Simulation summary

compound; symmetry; case; measured; theory; remark; result
Hf2Ru3Sn intermetallic; No. 164; -; -; HISS+SOC; -; computed energy band gap 1.37 eV
LiAl2Ti2NbO10; Amm2; -; -; DFT (r2SCAN); without LO-TO splitting; top zone-centre optical mode 876 cm-1
clinopyroxene MgGeO3; C2/c; Fe on Mg's site, site 4e at 0 0.09 0.25; -; r2SCAN with HSE06 band edges; -; PL FWHM (300 K, hole capture, initial charge 0) 0.61 eV
strontium zinc oxide (SrZnO2); No. 62; dysprosium substitutional on strontium (Dy(Sr)); -; hybrid DFT (HSE06); 4f levels left out; "E(+1/0) - E_VBM 3.80 eV; E_CBM - E(+1/0) 0.03 eV"
Ba2ThPuS6; P21/c; -; -; r2SCAN+rVV10; -; Pu magnetic moment 3.96 μB
Yb4As2O; I4/mmm; -; -; DFT (r2SCAN); -; "interband ε_2 at 0.5 eV 18; interband ε_2 at 0.75 eV 16; interband ε_2 at 1 eV 18; interband ε_2 at 1.25 eV 14; interband ε_2 at 1.5 eV 8.2; interband ε_2 at 2 eV 4.9"
huanzalaite (MgWO4); -; -0.5% uniaxial strain along [010]; unstrained MgWO4 (P2/c): refractive index = 2.167 (at 1064 nm, greatest principal value, prisms); HSE06+BSE; -; "binding energy of the first direct exciton 1.135 eV; optical gap (lowest bright exciton) 4.026 eV; BSE refractive index at 589 nm 2.195"
PtSi on a SiGe (001) substrate; -; -; -; DFT (r2SCAN); -; γ_int 0.881 J m-2
SrAuIn intermetallic; No. 62; -; -; r2SCAN+rVV10; -; bulk modulus B_0 59 GPa
Al1 B1 In2 N4; No. 160; -; -; DFT (r2SCAN); -; cell volume per atom 11.8 A^3/atom
calcium zinc antimonide (Ca2ZnSb2); No. 36; -; -; r2SCAN + SOC; The undoped crystal's own electrons and holes change the coefficient by 10 μV/K or more up to 10¹⁸ per cm³ at 600 K and up to 10¹⁹ at 900 K, and the second set's often at heavier doping and lower temperature too. Those values, of which some even have their sign reversed, hang on the gap, and on giving electrons and holes the same relaxation time. r2SCAN usually makes a gap too narrow. HSE06 gives these bands a gap of 0.49 eV; "electrical conductivity per relaxation time σ/τ of the undoped material at 300 K 0.0022 ×10¹⁸ per Ω m s; electrical conductivity per relaxation time σ/τ of the undoped material at 600 K 0.14 ×10¹⁸ per Ω m s; electrical conductivity per relaxation time σ/τ of the undoped material at 900 K 0.71 ×10¹⁸ per Ω m s"
PbMgF6; R-3; (01-12) surface; -; HSE06, as a correction to r2SCAN+rVV10; -; "surface ionisation potential at the HSE06 level 12.30 eV; E_vac − E_CBM (HSE06, most stable face) 6.87 eV"
ZrIr2Pd intermetallic; No. 123; Ir-193 Moessbauer spectrometry; -; DFT (r2SCAN); -; isomeric shift of iridium referred to Ir metal 0.57 mm/s
manganese aluminum carbide (Mn2Al8C5); No. 166; -; -; Meep, on r2SCAN; -; "extinction ratio of the wire grid at 248 nm 51.2 dB; WGP transmission T (λ = 248 nm) 40 %"
V3Cr2Al intermetallic; No. 123; -; -; DFT (r2SCAN); -; "electric field gradient V_zz at Cr 1.19 ×10²¹ V/m²; EFG asymmetry (Cr) 0.00; Cr quadrupolar coupling constant C_Q (absolute value) 4.32 MHz; maximum chromium nuclear quadrupole resonance (NQR) frequency 2.16 MHz; electric field gradient V_zz at Al -1.21 ×10²¹ V/m²; EFG asymmetry (Al) 0.00"
FeCo3Pt intermetallic; No. 11; (010) surface, 5.4 Å film; -; PBEsol+DMFT; -; computed energy band gap 0.00 eV
potassium thallium bromide (KTl3Br6); No. 14; -; -; r2SCAN+rVV10; -; "E_above_hull 18 meV per atom; E_coh per atom 2.70 eV atom⁻¹; crystal density 5.58 g/cc; E_form (SOC) -0.968 eV atom⁻¹"
B13 C2 Li1; No. 74; -; -; DFT (r2SCAN); -; "mean Bader basin volume V_Bader of Li 3.7 Å3; mean Bader basin volume V_Bader of B 6.9 Å3; mean Bader basin volume V_Bader of C 14.9 Å3"
C26H34N4O6S2; No. 2; -; -; r2SCAN+rVV10; -; "mean Bader basin volume V_Bader of C 8.5 Å3; mean Bader basin volume V_Bader of H 5.9 Å3; mean Bader basin volume V_Bader of O 15.7 Å3; mean Bader basin volume V_Bader of N 15.4 Å3; mean Bader basin volume V_Bader of S 29.2 Å3"
cobalt aluminum silicide (Co4Al3Si); No. 123; -; -; MACE-MPA-0 (machine-learned potential); -; softest optical mode frequency at q = 0 (negative if unstable) 121.2 cm-1
lithium osmium germanide (LiOsGe4); No. 140; -; -; DFT (r2SCAN); -; "logarithmic moment ω_log of the Eliashberg spectral function at the r2SCAN level 14.9 meV; λ_L (clean limit, r2SCAN) 64 nm; ξ_clean (r²SCAN) 103 nm; spread of SC gap Δ(k) over the FS, r2SCAN 58 %; r2SCAN-calculated λ × mean-squared phonon energy 227 meV²"
Sr2NiPdIn4 intermetallic; No. 38; -; -; DFT (r2SCAN); -; cell volume per atom 24.1 A^3/atom
Zr2WNi intermetallic; No. 123; -; -; DFT (r2SCAN); -; "PDOS(E_F) of zirconium 4d orbitals per eV per atom of Zr 0.62; PDOS(E_F) of tungsten 5d orbitals per eV per atom of W 0.95; PDOS(E_F) of nickel 3d orbitals per eV per atom of Ni 0.49"
Sr4Mn3O8Cl2; I4/mmm; at 600 K; -; r2SCAN+U+rVV10; -; "phonon frequency below which 50% of the heat is carried for a grain size of 100 nm 99 cm-1; phonon frequency below which 90% of the heat is carried for a grain size of 100 nm 338 cm-1"